With r2SCAN+rVV10, we obtain for CaCoIn (space group Pnma) (remark: doubtful: a missing or small moment may come from starting with too little spin, or none) a formation energy from the elements of 0.04 eV per atom. Calculations on DyRhGe (space group Pnma) with r2SCAN yield a formation energy from the elements of -1.07 eV per atom. With r2SCAN, we obtain for Co<sub>12</sub>HfB<sub>6</sub> (space group R-3m) a formation energy from the elements of -0.18 eV per atom. Calculations on NaN<sub>3</sub> (space group I4/mcm) with r2SCAN+D3(BJ)-ATM yield a formation energy from the elements of -0.15 eV per atom. As measured, NaN3 (R-3m) has a formation enthalpy of 21.3 kJ/mol (at 298 K).